Q: What does PBEsol give for Ca2MgSe3 (space group No. 164)?
A: The Cp (300 K) is 145.38 J/(mol K), the third-law entropy at 298.15 K is 207.00 J/(mol K), the direction-averaged n(0) is 2.476 and the optical anisotropy Δn (ne − no) is 0.007.

Task: estimate the PBEsol result for KInS2 (space group No. 160).
Answer: Cp (300 K) 95.88 J/(mol K), third-law entropy at 298.15 K 134.56 J/(mol K), direction-averaged n(0) 2.369 and optical anisotropy Δn (ne − no) -0.342

Task: estimate the PBEsol result for aluminum niobate (AlNbO4) (space group No. 109).
Answer: Cp (300 K) 108.60 J/(mol K), third-law entropy at 298.15 K 94.26 J/(mol K), direction-averaged n(0) 2.293 and optical anisotropy Δn (ne − no) -0.002
In experiments on AlNbO4 (C2/m), the heat capacity is 98.88 J/(mol K) (polycrystal, 273 K, DSC).

Task: estimate the PBEsol result for Ca3Se2Te (space group No. 164).
Answer: Cp (300 K) 146.34 J/(mol K), third-law entropy at 298.15 K 221.64 J/(mol K), direction-averaged n(0) 2.506 and optical anisotropy Δn (ne − no) -0.018

Q: What does r²SCAN give for CuAuIn4 (space group No. 123)?
A: The Cp (300 K) is 153.06 J/(mol K) and the third-law entropy at 298.15 K is 265.92 J/(mol K).

Q: What does PBEsol give for ordered Sc0.8In0.2N (space group No. 87)?
A: The Cp (300 K) is 39.34 J/(mol K), the third-law entropy at 298.15 K is 34.46 J/(mol K) and the direction-averaged n(0) is 3.174.

Q: What does PBEsol give for GaSiCN (space group No. 156)?
A: The Cp (300 K) is 62.64 J/(mol K), the third-law entropy at 298.15 K is 49.68 J/(mol K), the direction-averaged n(0) is 2.513 and the optical anisotropy Δn (ne − no) is 0.060.

Q: What does r²SCAN give for Mg4CuAg3Sb4 (space group No. 215)?
A: The Cp (300 K) is 296.6 J/(mol K) and the third-law entropy at 298.15 K is 459.5 J/(mol K).

Q: What does PBEsol give for CuCNSe (space group No. 160)?
A: The Cp (300 K) is 81.36 J/(mol K), the third-law entropy at 298.15 K is 115.96 J/(mol K), the direction-averaged n(0) is 2.240 and the optical anisotropy Δn (ne − no) is 0.441.